Task: estimate the PBEsol result for TiAgSn (#194).
Answer: formation energy -0.15 eV atom⁻¹

Task: estimate the r²SCAN result for Ti2SiAs3 (P-4m2).
Answer: N_3d(E_F) of Ti in states/(eV·Ti atom) 0.51, N_3p(E_F) of Si in states/(eV·Si atom) 0.10, N_4s(E_F) of As in states/(eV·As atom) 0.018 and N_4p(E_F) of As in states/(eV·As atom) 0.16

Q: What does r²SCAN give for Ru2Ni2Cu2AlGa (#99)?
A: The formation energy is -0.14 eV atom⁻¹.

Q: What does r²SCAN give for V6InSb (#200) (remark: The state that began with all its spins parallel has moments of quite other sizes, and lies 49 meV per spin above this order in r2SCAN, which is far less than in the model. So its spins don't follow the model, and none of these values can be relied on)?
A: The T_CW is -2560 K.

Q: What does r²SCAN give for CsK3Cd2Pb2 (#6)?
A: The VB1–VB2 splitting is 0.31 eV.

Q: What does r²SCAN give for AuAsTeO6 (#163) (remark: has imaginary modes)?
A: The wavenumber of the most imaginary phonon mode is -41 cm-1.

Q: What does r²SCAN give for Pd13Ga5 (#12)?
A: The bulk resistivity times mean free path along the axis where the product is largest is 31.7 ×10⁻¹⁶ Ω m².

Q: What does r2SCAN with HSE06 band edges give for a H_i center in GeAt4O12 (#2)?
A: The emission FWHM at room temperature for hole capture in charge state 0 is 0.65 eV.

Task: estimate the r²SCAN result for BaAg2AlF8 (#2).
Answer: formation energy -2.83 eV atom⁻¹

Task: estimate the r²SCAN result for Na2UO2Se2 (C2/m).
Answer: electron effective mass along b 3.9 mₑ

Task: estimate the r²SCAN result for La2Pd2Pt4P (#139).
Answer: electric field gradient V_zz at La -3.99 ×10²¹ V/m², EFG asymmetry (La) 0.00, magnitude of C_Q(La) 19.9 MHz, highest ν_NQR(La) 4.26 MHz, electric field gradient V_zz at P -1.06 ×10²¹ V/m² and EFG asymmetry (P) 0.00

Q: What does r2SCAN+U give for K3Ce(PO4)2 (#11)?
A: The E_hull is 0.0 meV atom⁻¹ and the density is 3.66 g/cc.

Q: What does HSE06 give for Lu2SnS4 (Fd-3m)?
A: The computed smallest direct gap is 2.05 eV.

Task: estimate the PET-OMat-S (machine-learned potential) result for CrCdInF6 (#149).
Answer: lowest zone-center optical phonon frequency (negative if imaginary) 54.67 cm-1

Q: What does PET-OMat-S (machine-learned potential) give for zirconium germanate (#115) (remark: without LO-TO splitting)?
A: The highest Γ-point phonon frequency is 682 cm-1.
In the lab, ZrGeO4 (I41/a) shows a highest zone-centre phonon of 802 cm⁻¹ (powder, Raman spectroscopy).

Task: estimate the r²SCAN result for Nb3Co2Au3 (P4/mmm).
Answer: net magnetization 0.00 μ_B/atom

Task: estimate the r²SCAN result for Sr5Mg4Ga (#123).
Answer: energy width ΔE of the hyperbolic window 0.00 eV and avg. Im ε_inter for λ from 800 to 2500 nm 20

Q: What does r2SCAN+rVV10 give for Ba4BiTe2Cl (#139)?
A: The m_e* in the ab plane is 0.37 mₑ and the m_e* along c is 0.38 mₑ.

Task: estimate the r²SCAN result for Ti3AuC2 (P63/mmc) (remark: metallic, and in good metals electrons carry most of the heat).
Answer: B/G 2.03, longitudinal sound velocity v_L 6.27 km s⁻¹, shear-wave speed c_s 3.42 km s⁻¹, average speed of sound 3.81 km s⁻¹, Θ_D 487 K and κ_L,min 1.3 W/m·K

Task: estimate the r²SCAN result for Sc5Ge3 (#193).
Answer: shear modulus 73 GPa and Young's modulus of elasticity 172 GPa

Task: estimate the r²SCAN result for Sc3Te2S2 (#12) (remark: without LO-TO splitting).
Answer: highest Γ-point phonon frequency 298 cm-1

Q: What does r²SCAN give for RbTi5O8 (#8)?
A: The formation energy is -2.98 eV atom⁻¹.

Task: estimate the r2SCAN+rVV10 with HSE06 band edges result for a film of PuBr3-type DyCl3 (021) on pyrochlore-type La2Zr2O7 (110) (remark: 4f levels left out).
Answer: band offset VBM(DyCl3) − VBM(La2Zr2O7) 0.32 eV and band offset CBM(DyCl3) − CBM(La2Zr2O7) -0.44 eV

Task: estimate the r²SCAN result for Ba8Pd3Au2 (#65).
Answer: color coordinate L* 68, colour parameter a* 4, CIELAB b* 13 and CIELAB chroma C* 14